First-principles data

CoSn2 in I4/mcm, -2.25% uniaxial strain along [001]
functional: r²SCAN
lattice constant a: 6.347 Å
unit cell dimension c: 5.310 Å
calculated density: 9.204 g cm⁻³
⟨d_NN⟩: 2.694 Å
shortest Co–neighbor distance in the first coordination shell: 2.655 Å
longest Co bond length in the first coordination shell: 2.713 Å
expt.: unstrained CoSn2 (C16, I4/mcm): a = 6.35, c = 5.44 Å

Ti2Rh6B in Fm-3m, Nb substituting for Ti, 1 in 8
functional: r²SCAN
lattice constant a: 7.845 Å
average nearest-neighbor distance at the 12-coordinate dopant site: 2.774 Å
lattice volume change on a per-atom basis: 0.394 %

PtBiSe in No. 198, Sb substitutional on Bi (Sb_{Bi}), 1 of 8 replaced
functional: r²SCAN
lattice constant a: 6.492 Å
average nearest-neighbor distance at the 4-coordinate dopant site: 2.667 Å
lattice volume change on a per-atom basis: -0.608 %

åkermanite (Ca2MgSi2O7)
functional: HSE06+D3
lattice constant a: 7.758 Å
unit cell dimension c: 4.947 Å
expt.: a = 7.843, c = 5.01 Å (akermanite (melilite type))

Rh3Co in No. 221
functional: r²SCAN
lattice constant a: 3.760 Å
calculated density: 11.49 g cm⁻³
⟨d_NN⟩: 2.658 Å

K3NaFe2O8 in P-3m1, Rh substituting for Fe, 1 in 6
functional: r²SCAN
lattice constant a: 5.790 Å
unit cell dimension c: 7.516 Å
average nearest-neighbor distance at the 4-coordinate dopant site: 1.779 Å
lattice volume change on a per-atom basis: 1.122 %

monoclinic InNbO4
functional: HSE
lattice constant a: 4.846 Å
b lattice parameter: 5.790 Å
unit cell dimension c: 5.142 Å
calculated density: 6.255 g cm⁻³
⟨d_NN⟩: 1.946 Å
β (conventional cell): 91.12 deg
expt.: a = 4.836, b = 5.771, c = 5.144 Å (powder X-ray diffraction, on the paper's own axes)

BaGaP2O8 in No. 12, C substitutional on P (C_{P}), 1 of 8 replaced
functional: r²SCAN
lattice constant a: 8.068 Å
b lattice parameter: 5.129 Å
unit cell dimension c: 7.774 Å
average nearest-neighbor distance at the 4-coordinate dopant site: 1.372 Å
lattice volume change on a per-atom basis: -1.368 %

Ga5AlN2P4 in No. 8, S substitutional on N (S_{N}) (site 1 of 2), 1 of 6 replaced
functional: r²SCAN
lattice constant a: 13.67 Å
b lattice parameter: 3.706 Å
unit cell dimension c: 8.655 Å
average nearest-neighbor distance at the 4-coordinate dopant site: 2.425 Å
lattice volume change on a per-atom basis: 3.536 %

Ba6Ni5O15 in No. 155, P = 3 GPa
functional: r²SCAN
lattice constant a: 9.832 Å
unit cell dimension c: 12.65 Å
calculated density: 6.383 g cm⁻³
⟨d_NN⟩: 2.024 Å
shortest Ba–neighbor distance in the first coordination shell: 2.538 Å
longest Ba bond length in the first coordination shell: 2.996 Å
expt.: Ba6Ni5O15 (R32) at ambient pressure: a = 9.889, c = 12.867 Å

AlInSi2S6 in No. 8, +2.4% [100] uniaxial strain
functional: r2SCAN+D3(BJ)
lattice constant a: 12.42 Å
b lattice parameter: 3.461 Å
unit cell dimension c: 9.795 Å
calculated density: 3.083 g cm⁻³
⟨d_NN⟩: 2.218 Å
shortest In–neighbor distance in the first coordination shell: 2.646 Å

Pd10CdGaAs2 in Pmmm, +1% biaxial strain in the (100) plane
functional: r²SCAN
lattice constant a: 3.933 Å
b lattice parameter: 7.054 Å
unit cell dimension c: 8.051 Å
calculated density: 10.38 g cm⁻³
⟨d_NN⟩: 2.571 Å
shortest Cd–neighbor distance in the first coordination shell: 2.827 Å

CoPt3Ni2Al6 in No. 12
functional: r²SCAN
remark: not the ground state
lattice constant a: 7.278 Å
b lattice parameter: 12.64 Å
unit cell dimension c: 4.216 Å

A15 V3Ga in No. 223, ferromagnetic configuration
functional: GGA-PBEsol
lattice constant a: 4.724 Å
calculated density: 7.010 g cm⁻³
⟨d_NN⟩: 2.432 Å
expt.: V3Ga (A15, Pm-3n): a = 4.816 Å; V3Ga (A15 (Cr3Si type), Pm-3n): density = 6.6 g/cm³

Cu2Ag6In in Immm
functional: r²SCAN
lattice constant a: 4.045 Å
b lattice parameter: 8.556 Å
unit cell dimension c: 8.591 Å
calculated density: 9.930 g cm⁻³
⟨d_NN⟩: 2.769 Å

VSe in No. 194, -2% [0001] uniaxial strain
functional: r²SCAN
remark: not the ground state
lattice constant a: 3.808 Å
unit cell dimension c: 6.075 Å
calculated density: 5.654 g cm⁻³
⟨d_NN⟩: 2.672 Å
shortest Se–neighbor distance in the first coordination shell: 2.672 Å
longest Se bond length in the first coordination shell: 2.672 Å
expt.: unstrained VSe (NiAs type, P63/mmc): a = 3.58, c = 5.98 Å

Ti5CrMn6 in No. 71, P = 10 GPa
functional: r²SCAN
lattice constant a: 4.091 Å
b lattice parameter: 5.783 Å
unit cell dimension c: 12.23 Å
calculated density: 7.124 g cm⁻³
⟨d_NN⟩: 2.462 Å
shortest Mn–neighbor distance in the first coordination shell: 2.434 Å

AgAlO2 in No. 33
functional: HSE
lattice constant a: 5.449 Å
b lattice parameter: 6.977 Å
unit cell dimension c: 5.406 Å
calculated density: 5.392 g cm⁻³
⟨d_NN⟩: 1.910 Å
expt.: a = 5.431, b = 6.98, c = 5.375 Å (diffraction, on the paper's own axes)

ScNiSi3 in Cmmm
functional: r²SCAN
lattice constant a: 3.832 Å
b lattice parameter: 20.61 Å
unit cell dimension c: 3.821 Å
calculated density: 4.136 g cm⁻³
⟨d_NN⟩: 2.340 Å
minimum distance between any two atoms: 2.180 Å
expt.: ScNiSi3 (Amm2): density = 4.09 g/cm³ (measured density)

NbPtS4 in P2/m
functional: rev-vdW-DF2
lattice constant a: 5.574 Å
b lattice parameter: 3.513 Å
unit cell dimension c: 5.984 Å
calculated density: 5.900 g cm⁻³
⟨d_NN⟩: 2.434 Å
β (conventional cell): 90.75 deg

rock-salt MgTe
functional: r²SCAN
lattice constant a: 5.944 Å
calculated density: 4.803 g cm⁻³
⟨d_NN⟩: 2.972 Å
average distance between Te and its 6 nearest neighbours: 2.972 Å
expt.: MgTe (wurtzite, P63mc): density = 3.86 g/cm³ (calculated (X-ray) density)

ZrGa2-type TiAl2, (100) in-plane biaxial strain of +0.75%
functional: r²SCAN
lattice constant a: 3.895 Å
b lattice parameter: 12.17 Å
unit cell dimension c: 4.020 Å
calculated density: 3.550 g cm⁻³
⟨d_NN⟩: 2.726 Å
shortest Al–neighbor distance in the first coordination shell: 2.710 Å
expt.: TiAl2 (Cmmm): a = 3.959, b = 12.094, c = 4.032 Å (diffraction, on the paper's own axes); unstrained TiAl2 (I41/amd): density = 3.512 g/cm³ (X-ray density)

In7Sn2 in No. 162
functional: r²SCAN
lattice constant a: 5.884 Å
unit cell dimension c: 7.989 Å
calculated density: 7.217 g cm⁻³
⟨d_NN⟩: 3.298 Å

Mg2AuAlTe4 in No. 121
functional: HSE
lattice constant a: 6.365 Å
unit cell dimension c: 12.56 Å
calculated density: 5.108 g cm⁻³
⟨d_NN⟩: 2.688 Å